| crystal | symmetry | case | method | remark | result | experimental value |
|---|---|---|---|---|---|---|
| V3NaK2F12 | R-3, No. 148 | - | r2SCAN+U | - | V–F nearest-neighbor distance 1.88 Å; Na–F nearest-neighbor distance 2.40 Å; K–F nearest-neighbor distance 2.67 Å | - |
| ordered Rb0.75Li0.25Cl | R-3c, No. 167 | - | r2SCAN+rVV10 | - | E_f -2.22 eV atom⁻¹ | - |
| Pd3La4Si | Pmm2, No. 25 | - | r²SCAN | - | N_5d(EF) of La in states/(eV·La atom) 0.92; N_4f(EF) of La in states/(eV·La atom) 0.095; N_4d(EF) of Pd in states/(eV·Pd atom) 0.10; N_3p(EF) of Si in states/(eV·Si atom) 0.28 | - |
| ordered La3SbTe1.5S0.5 | C2/m, No. 12 | - | r2SCAN+rVV10 | - | electronic density of states at the Fermi level N(EF) 0.36 per eV per atom | - |
| β-In0.25Ga1.75O3–β-Ga2O3 heterointerface, coherently strained to (010)-oriented β-In0.25Ga1.75O3 | - | - | a dielectric-dependent hybrid + spin-orbit coupling | this method failed a lab check: barrier for holes | valence band offset of β-In0.25Ga1.75O3 with respect to β-Ga2O3 -0.0713 eV | - |
| Ga2ZnTeS3 | P1, No. 1 | - | r²SCAN | - | NLO coefficient d_powder 26.5 pm/V; maximum second-order NLO coefficient d for co-polarized fundamental and SH waves 43.8 pm/V; Miller δ 0.173 pm/V | - |
| Au2LaO4 | C2/c, No. 15 | - | r2SCAN shifted to the HSE06 gap | - | long-wavelength refractive index 2.51; optical dielectric constant 6.29; index of refraction at 589 nm 2.62; static electronic birefringence 0.164; birefringence Δn at 589 nm 0.769; photon energy at which the direct absorption coefficient reaches 1 μm⁻¹ 1.92 eV | - |
| RhCoTi6 | I4/mmm, No. 139 | - | r²SCAN | - | C11 218 GPa; C12 113 GPa; C13 104 GPa; C33 182 GPa; C44 85.2 GPa; C66 86.7 GPa | - |
| FeCo2Si on a 6H-SiC(0001) substrate | - | - | r2SCAN with HSE06 band edges | this method failed its lab check | electron Schottky barrier 0.80 eV; hole Schottky barrier 2.11 eV | - |
| LiF | - | Li diffusion via vacancies, q=-1 | HSE06 | - | migration barrier for a nearest-neighbor hop of 2.82 Å 0.64 eV | - |
| SrRuO3 | Pnma | - | r²SCAN | - | shear modulus G 77 GPa | shear modulus 60.1 GPa (sound velocities) |
| ordered Sc0.125Ga0.875N | Cm, No. 8 | holes | r2SCAN + spin-orbit coupling | - | absolute Seebeck coefficient S(T = 900 K) at doping level N = 1e+18 cm⁻³ 808 uV/K; absolute Seebeck coefficient S(T = 900 K) at doping level N = 1e+19 cm⁻³ 609 uV/K; absolute Seebeck coefficient S(T = 900 K) at doping level N = 1e+20 cm⁻³ 411 uV/K; absolute Seebeck coefficient S(T = 900 K) at doping level N = 1e+21 cm⁻³ 218 uV/K | - |